{"compound": "strontium gallate", "space_group": "P2_1/c, No. 14", "system": "Sr-site Li (Li_Sr), site 4e at 0.22 0.61 0.23, in the growth that favours it most", "method": "r²SCAN with HSE06 band edges", "remark": "further charges may be stable", "defect formation energy at the valence band maximum (q = +3) [eV]": 2.55, "defect formation energy at the valence band maximum (q = +1) [eV]": 2.40, "defect formation energy at the valence band maximum (q = 0) [eV]": 2.13, "defect formation energy at the valence band maximum (q = -1) [eV]": 3.73}
{"compound": "brannerite-type manganese metavanadate", "system": "at 300 K", "method": "r²SCAN+U", "wavenumber below which modes carry 50% of the heat in a polycrystal with 100 nm grains [cm^-1]": 128, "wavenumber below which modes carry 90% of the heat in a polycrystal with 100 nm grains [cm^-1]": 576}
{"compound": "SnGe4", "space_group": "R3m", "system": "at 3 GPa", "method": "LDA", "density of states within about 0.2 eV of the Fermi energy [states/eV per atom]": 0.035}
{"compound": "RbPN2", "space_group": "Fd-3m, No. 227", "method": "SCAN", "mean atomic volume [Å³/atom]": 13}
{"compound": "Co5Ga4Ge", "space_group": "P2_12_12_1, No. 19", "method": "r2SCAN", "mean atomic volume [Å³/atom]": 12}
{"compound": "C6H4CoN4O2", "space_group": "P212121", "method": "r²SCAN+rVV10", "energy separation to the next valence band of the same spin [eV]": 0.03}
{"compound": "Ga2NbO5", "space_group": "Pna2_1, No. 33", "method": "r2SCAN", "net spin moment [Bohr magnetons per atom]": 0.0}
{"compound": "Ba2YAg5S6", "space_group": "C2/m, No. 12", "method": "r2SCAN", "shear modulus of elasticity [GPa]": 23.4, "elastic modulus (E) [GPa]": 61.9, "ν": 0.32, "crystallographic density D_x [g cm⁻³]": 5.58, "bulk modulus B [GPa]": 56.8, "elastic anisotropy index Aᵁ": 0.55}
{"compound": "boron nitride", "space_group": "F-43m, No. 216", "system": "S-Be pair (S_N–Be_B)", "method": "r2SCAN", "binding energy for Be_B′ + S_N• -> (Be_B-S_N)× (positive means attraction) [eV]": 0.74}
{"compound": "Hf3ZrN", "space_group": "Pm-3m, No. 221", "method": "HSE06", "density of states within about 0.2 eV of the Fermi energy [states/eV per atom]": 0.735, "G_VRH [GPa]": 85.51, "Hill-averaged Young's modulus [GPa]": 215.6, "elastic stiffness constant C11 [GPa]": 236.6, "elastic stiffness constant C12 [GPa]": 106.9, "elastic stiffness constant C44 [GPa]": 102.9}
{"compound": "Tl2GeS3", "space_group": "P-1", "system": "electrons", "method": "r²SCAN + SOC", "Seebeck coefficient at 300 K and a carrier concentration of 1e+18 cm⁻³ [μV/K]": -491, "Seebeck coefficient at 300 K and a carrier concentration of 1e+19 cm⁻³ [μV/K]": -298, "Seebeck coefficient at 300 K and a carrier concentration of 1e+20 cm⁻³ [μV/K]": -145, "Seebeck coefficient at 300 K and a carrier concentration of 1e+21 cm⁻³ [μV/K]": -63}
{"compound": "SrNi2O4", "space_group": "P2_1/m, No. 11", "system": "at 600 K", "method": "r²SCAN+U", "lattice thermal conductivity along the a axis [W m-1 K-1]": 4.0, "phonon thermal conductivity along b [W m-1 K-1]": 1.8, "c-axis phonon thermal conductivity k_ph [W m-1 K-1]": 2.7}
{"compound": "Ba2Mg7F18", "space_group": "P-1, No. 2", "method": "r2SCAN", "electric field gradient (EFG) V_zz at barium nuclei [×10²¹ V/m²]": 2.51, "quadrupole asymmetry parameter for barium": 0.67, "Ba quadrupolar coupling magnitude [MHz]": 14.3, "highest Ba NQR frequency [MHz]": 7.67}
{"compound": "AgPt2S3", "space_group": "C2/m, No. 12", "method": "r2SCAN", "net spin moment [Bohr magnetons per atom]": 0.0}
{"compound": "HfCo4Ge6", "space_group": "I-42m, No. 121", "method": "MACE-MPA-0 (machine-learned potential)", "E_form [eV atom⁻¹]": -0.3}
{"compound": "(0001)-oriented Ti2VMo2 surface", "space_group": "R-3m, No. 166", "system": "13.5 Å film", "method": "HSEsol", "remark": "doubtful: it includes the strain energy of another functional's geometry", "surface formation energy [J/m^2]": 2.7}
{"compound": "Cu4Al", "space_group": "P2_1/m, No. 11", "method": "r2SCAN", "400–700 nm absorption cross section per volume of a sphere in water in the small-particle limit [μm²/μm³]": 28, "700–1350 nm absorption cross section per volume of a sphere in water in the small-particle limit [μm²/μm³]": 1.8}
{"compound": "hexagonal barium bromide", "method": "r²SCAN and r²SCAN+rVV10", "static dielectric constant": 10}
{"compound": "Ba6TeSe5", "space_group": "C2/m, No. 12", "method": "r²SCAN and r²SCAN+rVV10", "highest polar longitudinal optical phonon frequency [cm^-1]": 171}
{"compound": "Rb2LiBiCl6", "space_group": "Fm-3m, No. 225", "method": "r²SCAN+rVV10 shifted to the HSE06 gap", "optical absorption edge at 10 μm⁻¹ (direct transitions only) [eV]": 4.99, "direct optical absorption coefficient α at λ = 589 nm [per μm]": 0.00, "maximum theoretical PV efficiency for a 0.5-micrometer-thick absorber (direct absorption only) [%]": 0.0}
{"compound": "orthorhombic silicon diselenide", "method": "BEEF-vdW", "E_form [eV atom⁻¹]": -0.4, "experiment": "formation enthalpy -180 kJ/mol (298 K, thermochemical tables)"}
{"compound": "ScMn2Zn4", "space_group": "I4/mmm", "method": "r2SCAN", "remark": "not the ground state; doubtful: two programs disagree under PBEsol", "crystallographic density D_x [g cm⁻³]": 6.353, "mean nearest-neighbour distance [Å]": 2.579}
{"compound": "La2Ag2O2TeSe", "space_group": "P4mm", "method": "r²SCAN + SOC", "undoped conductivity σ divided by scattering time τ at 900 K [×10¹⁸ per Ω m s]": 0.00045}
{"compound": "LaAgIn6", "space_group": "Cmmm, No. 65", "method": "r2SCAN", "bare intraband plasma frequency ħω_p [eV]": 4.83, "minimum unscreened plasma energy over polarizations [eV]": 4.49, "ħω of the lowest plasmon [eV]": 11.17, "negative of the ratio of the real to the imaginary part of the permittivity at 633 nm": 1.1, "solar absorptance of an opaque sample [%]": 23, "visible transmittance T_vis at a film thickness of 10 nm [%]": 18}